monoclinic F<sub>8</sub>Mn<sub>3</sub>Tl<sub>2</sub> in C2/m, monoclinic
functional: r²SCAN+U
bulk modulus: 38 GPa

orthorhombic Fe<sub>2</sub>Ni in Cmcm, orthorhombic
functional: DFT (r2SCAN)
bulk modulus: 185 GPa
experiment: Fe2Ni (alloy, Fm-3m): bulk modulus = 101.6 GPa (298 K, adiabatic)

CrSnS2 in R-3m
functional: DFT (r2SCAN)
bulk modulus: 68 GPa

triclinic Bi<sub>6</sub>F<sub>8</sub>O<sub>5</sub> in P1, triclinic
functional: DFT (r2SCAN)
bulk modulus: 62 GPa

monoclinic CuGe<sub>8</sub>Sn<sub>3</sub>Te<sub>12</sub> in Cm, monoclinic
functional: r²SCAN+rVV10
bulk modulus: 33 GPa

rhombohedral Fe<sub>3</sub>MnSi<sub>4</sub> in R3, rhombohedral
functional: DFT (r2SCAN)
bulk modulus: 210 GPa

tetragonal Al<sub>6</sub>TaTi in P4/mmm, tetragonal
functional: DFT (r2SCAN)
bulk modulus: 129 GPa

orthorhombic AsBaCaMgP in Cmc2<sub>1</sub>, orthorhombic
functional: r²SCAN+rVV10
bulk modulus: 46 GPa

tetragonal Al<sub>2</sub>InSr<sub>5</sub> in I4/mcm, tetragonal
functional: DFT (r2SCAN)
bulk modulus: 24 GPa

tetragonal B<sub>2</sub>CLuNi<sub>2</sub> in I4/mmm, tetragonal
functional: RPBE
bulk modulus: 178 GPa

monoclinic BaCs<sub>2</sub>I<sub>4</sub> in C2, monoclinic
functional: DFT (r2SCAN)
bulk modulus: 12 GPa

UNi2B2C in I4/mmm
functional: DFT (r2SCAN)
bulk modulus: 198 GPa

trigonal AgMg<sub>3</sub>Zn<sub>8</sub> in P3m1, trigonal
functional: DFT (r2SCAN)
bulk modulus: 81 GPa

trigonal CsMg<sub>2</sub>Sb<sub>2</sub>Tl in P-3m1, trigonal
functional: MACE-MPA-0 (machine-learned potential)
bulk modulus: 21 GPa

tetragonal AuMg<sub>6</sub>Pd in I4/mmm, tetragonal
functional: DFT (r2SCAN)
bulk modulus: 56 GPa

CoPdF6 in R-3
functional: r²SCAN+U
bulk modulus: 43 GPa

La2PtAu in P4/mmm
functional: PET-OMat-S (machine-learned potential)
bulk modulus: 73 GPa

hexagonal Mo<sub>3</sub>O<sub>8</sub>Zn<sub>2</sub> in P6<sub>3</sub>mc, hexagonal
functional: r²SCAN+U
bulk modulus: 191 GPa

TlCeSe2 in R-3m
functional: r²SCAN+rVV10
bulk modulus: 42 GPa

tetragonal Al<sub>8</sub>Mn<sub>4</sub>Nd in I4/mmm, tetragonal
functional: DFT (r2SCAN)
bulk modulus: 93 GPa

monoclinic NbTa<sub>3</sub>Ti in C2/m, monoclinic
functional: DFT (r2SCAN)
bulk modulus: 176 GPa

tetragonal Cd<sub>2</sub>GaLiS<sub>4</sub> in I-4, tetragonal, on the lattice of LiCd2GaSe4
functional: MACE-MPA-0 (machine-learned potential)
bulk modulus: 22 GPa

tetragonal AsCaPt<sub>3</sub> in I4mm, tetragonal
functional: DFT (r2SCAN)
bulk modulus: 147 GPa

monoclinic FFeO<sub>3</sub>Se in P2<sub>1</sub>/c, monoclinic
functional: r²SCAN+U
bulk modulus: 70 GPa